First-principles data

NbSiC (space group P4/nmm) / r2SCAN / average DOS within approximately ±0.2 eV of the Fermi level 0.443 states/eV per atom / ħω_p (directional average) 8.347 eV / ab-plane unscreened plasma frequency 6.976 eV / unscreened plasma frequency along c 10.57 eV / directionally averaged resistivity–mean free path product 6.151 10⁻¹⁶ Ω m² / basal-plane ρλ 8.558 10⁻¹⁶ Ω m²
B2 RuZr / PBE / average DOS within approximately ±0.2 eV of the Fermi level 0.314 states/eV per atom / mean carrier speed at the Fermi energy 6.586 10⁵ m/s / shear modulus (VRH average) 80.10 GPa / VRH Young's modulus 209.7 GPa / single-crystal elastic constant C11 333.8 GPa / single-crystal elastic constant C12 107.9 GPa
CuRu3 (space group P-6m2, No. 187), using the MoRu3 cell parameters / PBEsol / average DOS within approximately ±0.2 eV of the Fermi level 0.746 states/eV per atom / mean carrier speed at the Fermi energy 5.017 10⁵ m/s / ħω_p (directional average) 6.383 eV / ab-plane unscreened plasma frequency 7.021 eV / unscreened plasma frequency along c 4.860 eV / directionally averaged resistivity–mean free path product 6.639 10⁻¹⁶ Ω m²
Ni3Si (space group Pm-3m) / PBEsol (remark: doubtful: the average over energy may be far from the value at the Fermi level itself, and can even change the other way) / average DOS within approximately ±0.2 eV of the Fermi level 0.554 states/eV per atom
Au5Ba (space group P6/mmm, No. 191) / LDA / average DOS within approximately ±0.2 eV of the Fermi level 0.401 states/eV per atom
WC-type molybdenum phosphide, P = 6 GPa / WC / average DOS within approximately ±0.2 eV of the Fermi level 0.367 states/eV per atom / mean carrier speed at the Fermi energy 6.509 10⁵ m/s
β-molybdenum monoboride (space group Cmcm, No. 63) / LDA / average DOS within approximately ±0.2 eV of the Fermi level 0.445 states/eV per atom / mean carrier speed at the Fermi energy 5.837 10⁵ m/s
RuTa2W (space group P4/mmm, No. 123), (110) face, 9.0 Å thick film / WC / average DOS within approximately ±0.2 eV of the Fermi level 0.854 states/eV per atom
Ru3Co (space group C2/m), (001) surface, 4.6 Å film / PBEsol / average DOS within approximately ±0.2 eV of the Fermi level 1.530 states/eV per atom
MoNbSSe3 (space group P3m1, No. 156) / rVV10 / average DOS within approximately ±0.2 eV of the Fermi level 0.483 states/eV per atom
A15 SnV3 (space group Pm-3n, No. 223) / PBEsol / average DOS within approximately ±0.2 eV of the Fermi level 1.450 states/eV per atom / shear modulus (VRH average) 9.68 GPa / VRH Young's modulus 28.53 GPa / single-crystal elastic constant C11 217.6 GPa / single-crystal elastic constant C12 160.3 GPa / single-crystal elastic constant C44 3.70 GPa
CNZr2 (space group R-3m, No. 166) / rev-vdW-DF2 / average DOS within approximately ±0.2 eV of the Fermi level 0.257 states/eV per atom / mean carrier speed at the Fermi energy 8.199 10⁵ m/s
B1 hafnium nitride / PBE / average DOS within approximately ±0.2 eV of the Fermi level 0.312 states/eV per atom / mean carrier speed at the Fermi energy 10.64 10⁵ m/s / ħω_p (directional average) 9.152 eV / directionally averaged resistivity–mean free path product 6.611 10⁻¹⁶ Ω m² [observed: HfN (Fm-3m): plasma energy 8.09 eV (film, 295 K, Drude-Lorentz fit to published optical spectra)]
4H-Au (space group P63/mmc) / PBEsol / average DOS within approximately ±0.2 eV of the Fermi level 0.295 states/eV per atom / mean carrier speed at the Fermi energy 12.88 10⁵ m/s / shear modulus (VRH average) 26.57 GPa / VRH Young's modulus 75.87 GPa / single-crystal elastic constant C11 223.0 GPa / single-crystal elastic constant C12 167.3 GPa [observed: Au (Fm-3m): shear modulus 29 GPa, Young's modulus 80 GPa]
CuGaTi2 (space group I4/mmm, No. 139), using the Ti2CuAl cell parameters / LDA / average DOS within approximately ±0.2 eV of the Fermi level 1.158 states/eV per atom / mean carrier speed at the Fermi energy 3.404 10⁵ m/s / largest on-site spin moment 0.000 Bohr magnetons
CHfN2Zr2 (space group I4/mmm, No. 139), using the Ti2HfCN2 cell parameters / r2SCAN / average DOS within approximately ±0.2 eV of the Fermi level 0.222 states/eV per atom / ħω_p (directional average) 7.555 eV / ab-plane unscreened plasma frequency 7.841 eV / unscreened plasma frequency along c 6.947 eV / directionally averaged resistivity–mean free path product 9.012 10⁻¹⁶ Ω m² / basal-plane ρλ 8.479 10⁻¹⁶ Ω m²
AlCoNbRh (space group P4mm, No. 99) / PBEsol / average DOS within approximately ±0.2 eV of the Fermi level 0.653 states/eV per atom / mean carrier speed at the Fermi energy 4.270 10⁵ m/s / shear modulus (VRH average) 103.7 GPa / VRH Young's modulus 268.8 GPa / single-crystal elastic constant C11 354.9 GPa / single-crystal elastic constant C12 131.4 GPa
TaTiW2 (space group P4/mmm) / vdW-DF-cx / average DOS within approximately ±0.2 eV of the Fermi level 1.202 states/eV per atom / mean carrier speed at the Fermi energy 4.887 10⁵ m/s
C2Zr (space group P6/mmm, No. 191), using the ZrB2 cell parameters / r2SCAN / average DOS within approximately ±0.2 eV of the Fermi level 0.307 states/eV per atom / mean carrier speed at the Fermi energy 8.365 10⁵ m/s
Au2Sc (space group I4/mmm, No. 139) / PBEsol / average DOS within approximately ±0.2 eV of the Fermi level 0.353 states/eV per atom / mean carrier speed at the Fermi energy 5.746 10⁵ m/s / shear modulus (VRH average) 53.90 GPa / VRH Young's modulus 143.2 GPa / single-crystal elastic constant C11 167.8 GPa / single-crystal elastic constant C12 131.4 GPa
C2SiTa (space group P3m1, No. 156) / r2SCAN / average DOS within approximately ±0.2 eV of the Fermi level 0.454 states/eV per atom / mean carrier speed at the Fermi energy 3.392 10⁵ m/s / shear modulus (VRH average) 112.0 GPa / VRH Young's modulus 285.0 GPa / single-crystal elastic constant C11 394.0 GPa / single-crystal elastic constant C12 116.7 GPa
hexagonal close-packed lutetium / revPBE / average DOS within approximately ±0.2 eV of the Fermi level 1.628 states/eV per atom / mean carrier speed at the Fermi energy 3.071 10⁵ m/s
body-centered cubic sodium / PBE / average DOS within approximately ±0.2 eV of the Fermi level 0.459 states/eV per atom / mean carrier speed at the Fermi energy 10.66 10⁵ m/s
CsCl-type ruthenium aluminide / r2SCAN / average DOS within approximately ±0.2 eV of the Fermi level 0.747 states/eV per atom / mean carrier speed at the Fermi energy 5.860 10⁵ m/s / shear modulus (VRH average) 118.7 GPa / VRH Young's modulus 302.1 GPa / single-crystal elastic constant C11 350.5 GPa / single-crystal elastic constant C12 157.4 GPa [observed: shear modulus 106 GPa (polycrystal, experimental column of Table 8), Young's modulus 267 GPa]